monoclinic niobium dioxyfluoride (Cc) (for T = 300 K) was studied in r²SCAN, where its lattice thermal conductivity equals 3.3 W/m·K, its κ_lat without phonon-isotope scattering equals 3.3 W/m·K, its lattice thermal conductivity at a crystallite size of 100 nm equals 3.1 W/m·K, its lattice thermal diffusivity α_L equals 1.5 mm²/s, its ρc_v equals 2.20 MJ/(m³ K) and its C_v-weighted anharmonic phonon linewidth as % of frequency equals 4.6.
Within r²SCAN, Na2Er2O(BO3)2 (P21/c) (remark: without LO-TO splitting) is found to have a highest-frequency Γ mode without LO–TO splitting of 1411 cm⁻¹.
orthorhombic La2PdCuGe4 (Amm2) was studied in r²SCAN, where its resistivity × MFP, worst axis equals 35.1 ×10⁻¹⁶ Ω m².
Within r2SCAN+SOC, holes in BiGaCl4 (C2/c) is found to have an absolute Seebeck coefficient S(T = 300 K) at doping level N = 1e+18 cm⁻³ of 649 μV/K, an absolute Seebeck coefficient S(T = 300 K) at doping level N = 1e+19 cm⁻³ of 451 μV/K, an absolute Seebeck coefficient S(T = 300 K) at doping level N = 1e+20 cm⁻³ of 264 μV/K and an absolute Seebeck coefficient S(T = 300 K) at doping level N = 1e+21 cm⁻³ of 114 μV/K.
Within r²SCAN, triclinic KHC4O4Cl2 (P1) is found to have an elastic stiffness constant C11 of 24.5 GPa, an elastic stiffness constant C12 of 17.0 GPa, an elastic stiffness constant C13 of 18.6 GPa, an elastic stiffness constant C22 of 44.8 GPa, an elastic stiffness constant C23 of 14.4 GPa and an elastic stiffness constant C33 of 29.4 GPa.
Within r²SCAN, orthorhombic lanthanum tantalum oxynitride (Pna21) is found to have a mass density of 9.08 g/cm3, a decomposition energy (negative if stable) of 10 meV atom⁻¹ and an energy of cohesion of 7.10 eV atom⁻¹.
Within v2-sregTM, hexagonal Ta4Ru3 (P6/mmm) is found to have a density of states within about 0.2 eV of the Fermi energy of 1.440 states/eV per atom.
Within r²SCAN, tetragonal Rh4IrIn5 (P4/mmm) is found to have an average imaginary part of the interband relative permittivity (800–2500 nm) of 18.
Within r2SCAN+rVV10, monoclinic RbBiZnS3 (P21/m) is found to have an energy offset between the first and second valence bands of 0.06 eV.
Within r²SCAN, trigonal HfTiAs2 (P-3m1) is found to have an interband part of Im ε(ω) at a photon energy of 3 eV of 13 and an interband part of Im ε(ω) at a photon energy of 5 eV of 7.7.
Within r²SCAN, orthorhombic Hf2Ni3P3 (Pnma) is found to have a resistivity × MFP, worst axis of 29.6 ×10⁻¹⁶ Ω m².
orthorhombic EuNiO3 perovskite was studied in r2SCAN+U, where its formation energy per atom equals -2.15 eV atom⁻¹.
orthorhombic Cu2MnO4 (Fdd2) was studied in r2SCAN+U, where its mean atomic volume equals 11.1 Å³/atom.
orthorhombic Ta4BTe4 (Pbam) was studied in r2SCAN+rVV10, where its principal component of the electric field gradient at the boron site equals 0.92 ×10²¹ V/m², its (V_xx − V_yy)/V_zz at the B site equals 0.15, its magnitude of C_Q(B) equals 0.904 MHz and its maximum boron nuclear quadrupole resonance (NQR) frequency equals 0.454 MHz.
Measurements on LuS (Fm-3m) find a formation enthalpy of -416.6 kJ/mol (powder, 298 K, Knudsen effusion mass spectrometry with Gibbs-Duhem integration). rock-salt LuS (Fm-3m) was studied in r²SCAN, where its formation energy per atom equals -2.07 eV atom⁻¹.
Within GGA-PBEsol, tetragonal In4BAs5 (I-4) is found to have a G_VRH of 34.16 GPa, a Hill-averaged Young's modulus of 87.23 GPa, an elastic constant C11 of 102.0 GPa, an elastic constant C12 of 41.73 GPa, an elastic constant C13 of 49.85 GPa and an elastic constant C33 of 99.06 GPa.
Hole carriers in orthorhombic NaHgPO4 (Cmcm) was studied in r2SCAN+SOC, where its absolute Seebeck coefficient S(T = 900 K) at doping level N = 1e+18 cm⁻³ equals 854 μV/K, its absolute Seebeck coefficient S(T = 900 K) at doping level N = 1e+19 cm⁻³ equals 656 μV/K, its absolute Seebeck coefficient S(T = 900 K) at doping level N = 1e+20 cm⁻³ equals 458 μV/K and its absolute Seebeck coefficient S(T = 900 K) at doping level N = 1e+21 cm⁻³ equals 262 μV/K.
Within r2SCAN+rVV10, monoclinic Na2MgSnS4 (P2/m) is found to have a compression modulus of 54 GPa.
monoclinic CsZnH3 (P21/c) was studied in r2SCAN+SOC, where its energy separation of the spin-split valence bands equals 0.00 meV, its spin-splitting parameter α of the valence band equals 0.00 eV Å, its SOC-induced conduction-band spin splitting equals 0.00 meV and its conduction band spin splitting parameter α_c equals 0.00 eV Å.
orthorhombic MoO(PO4) (Pnma) was studied in r2SCAN+U shifted to the HSE06 gap, where its theoretical absorption onset energy minus bandgap equals 0.66 eV, its direct absorption onset at α = 10 μm⁻¹ equals 3.76 eV, its absorption coefficient at 589 nm from direct transitions equals 0.00 per μm and its maximum theoretical PV efficiency for a 0.5-micrometer-thick absorber (direct absorption only) equals 7.3 %.
hexagonal CaAgP (P-62m) was studied in r²SCAN, where its principal component of the electric field gradient at the calcium site equals 0.98 ×10²¹ V/m², its (V_xx − V_yy)/V_zz at the Ca site equals 0.33, its magnitude of C_Q(Ca) equals 0.970 MHz, its maximum calcium nuclear quadrupole resonance (NQR) frequency equals 0.206 MHz and its principal component of the electric field gradient at the silver site equals 3.37 ×10²¹ V/m².
Pd3AuBi8 (R-3) was studied in r2SCAN+rVV10, where its mean atomic volume equals 26.0 Å³/atom.
When LiBr (Fm-3m) is measured, the shear modulus is 15.06 GPa (rock salt, 295 K, Hill average of single-crystal elastic constants, ultrasonic pulse), the Young's modulus is 37.67 GPa (NaCl structure, polycrystal, 298 K, Voigt-Reuss-Hill average of single-crystal constants, from single-crystal elastic constants), the Poisson's ratio is 0.259 (rock salt, 300 K, Hill average of single-crystal elastic constants, ultrasonic pulse), the C11 is 39.4 GPa (rocksalt) and the C12 is 18.7 GPa (rocksalt). Within GGA-PBEsol, rocksalt lithium bromide is found to have an isotropic shear modulus of 18.9 GPa, an E_iso of 46.5 GPa, an isotropic Poisson ratio ν of 0.230, an elastic constant C11 of 52.3 GPa, an elastic constant C12 of 17.0 GPa and an elastic constant C13 of 17.0 GPa.
I vacancy in CuC3NH4I (P-1) (in equilibrium with the phases into which the crystal would decompose) was studied in r2SCAN+rVV10 with HSE06 band edges (remark: further charges may be stable), where its formation energy E_f of the defect with charge +1 for a Fermi level at the top of the valence band equals 0.18 eV, its formation energy E_f of the defect with charge 0 for a Fermi level at the top of the valence band equals 1.89 eV and its formation energy E_f of the defect with charge -1 for a Fermi level at the top of the valence band equals 3.48 eV.